Experimental results

formula, source, cell volume V [Å³]
"Ga3Zr (D023, I4/mmm, Z = 4)", lab-measured, 273.5
"Ba3Sb2O (Pbam, 24 atoms per cell, 293 K, diffraction)", lab-measured, 800.3
"Mn3Ga (I4/mmm, 8 atoms per cell, 300 K, powder XRD)", lab-measured, 108.5
"Gd2O2S (hexagonal, P-3m1, 5 atoms per cell)", lab-measured, 85.63